Calculated properties

Cu3Au-type HfIr3 by DFT-r2SCAN -> average volume per atom 15.3 Å³/atom; vs experiment: volume 15.13 Å³/atom (diffraction)
tetragonal AuHfLu2 [P4/mmm] by PET-OMat-S (machine-learned potential) -> average volume per atom 23.6 Å³/atom
Ti4SbAs2P [P-3m1] by DFT-r2SCAN -> average volume per atom 17.9 Å³/atom
KCuFe2S4 [Cc] by DFT-r2SCAN -> average volume per atom 23.7 Å³/atom
Ca3Mg3La4 [P2/m] by DFT-PBEsol (remark: doubtful: the cells may differ in a second way, such as a distortion that only some of them made, so their differences needn't come from the stated change) -> average volume per atom 32.1 Å³/atom
tetragonal La2PPd4Pt2 [I4/mmm] by DFT-r2SCAN -> average volume per atom 18.8 Å³/atom
monoclinic Cl2K [C2/m] by BEEF-vdW -> average volume per atom 34.2 Å³/atom
monoclinic F14Fe3Na5 [P21/c] by r²SCAN+U -> average volume per atom 12.7 Å³/atom; vs experiment: volume 12.89 Å³/atom (293 K, diffraction)
monoclinic C2H4K2N8O2 [P21/c] by r²SCAN+rVV10 -> average volume per atom 11.4 Å³/atom
tetragonal AgPdSi2Sr [I-4m2] by DFT-r2SCAN -> average volume per atom 19.2 Å³/atom
triclinic Br6PdS2 [P-1], at 2 GPa by optB88-vdW -> average volume per atom 25.3 Å³/atom
LaScAgGa [F-43m] by DFT-r2SCAN -> average volume per atom 23.7 Å³/atom
tetragonal InMoPt6 [P4/mmm] by DFT-r2SCAN -> average volume per atom 15.8 Å³/atom
rhombohedral AcAlNaNbO6 [R3] by DFT-r2SCAN -> average volume per atom 11.8 Å³/atom
tetragonal Nb2Si10TaV2 [I4/mmm], at 5 GPa by DFT-PBEsol -> average volume per atom 13.4 Å³/atom
InGaO3 [P61] by DFT-r2SCAN -> average volume per atom 15.8 Å³/atom; vs experiment: InGaO3 (P63/mmc): volume 11.42 Å³/atom (diffraction)
rhombohedral CdInSbTe [R3m] by DFT-r2SCAN -> average volume per atom 35.3 Å³/atom
Ba5Sr2Ca [Pmc21] by DFT-r2SCAN -> average volume per atom 61.3 Å³/atom
orthorhombic Ga2Ru [Fddd] by DFT-PBE -> average volume per atom 14.4 Å³/atom
hexagonal InO9W3 [P6mm] by r²SCAN+U -> average volume per atom 13.9 Å³/atom
monoclinic CoNb2O9Sr3 [C2/m] by r²SCAN+U -> average volume per atom 12.9 Å³/atom
Zr4GaSb [P4/mcc] by DFT-r2SCAN -> average volume per atom 21.6 Å³/atom
monoclinic K2S6Sc2Ti [C2/m] by DFT-r2SCAN -> average volume per atom 23.9 Å³/atom
cubic HfRu2Ti [Fm-3m], +1.2% biaxial strain in the (001) plane by DFT-PBEsol -> average volume per atom 15.6 Å³/atom
RbCuZrTe2S [Cmcm] by r²SCAN+rVV10 -> average volume per atom 26.9 Å³/atom
orthorhombic P2SrZn [Pnma] by DFT-r2SCAN -> average volume per atom 21.1 Å³/atom
tetragonal Cl2CsRb [P4/mmm] by PET-MAD-S 1.6+D3(BJ) (machine-learned potential) -> average volume per atom 32.1 Å³/atom
orthorhombic O7SbSc3 [Cmcm] by DFT-r2SCAN -> average volume per atom 11.4 Å³/atom
rhombohedral H6PrY3 [R-3m] by r²SCANh -> average volume per atom 14.7 Å³/atom
monoclinic Co2CuY4 [Cm] by DFT-r2SCAN -> average volume per atom 23.4 Å³/atom
orthorhombic BrSSb [Pnma] by BEEF-vdW -> average volume per atom 30.6 Å³/atom; vs experiment: volume 26.75 Å³/atom (diffraction)
tetragonal CuSiZr2 [I-4m2] by DFT-r2SCAN -> average volume per atom 17.9 Å³/atom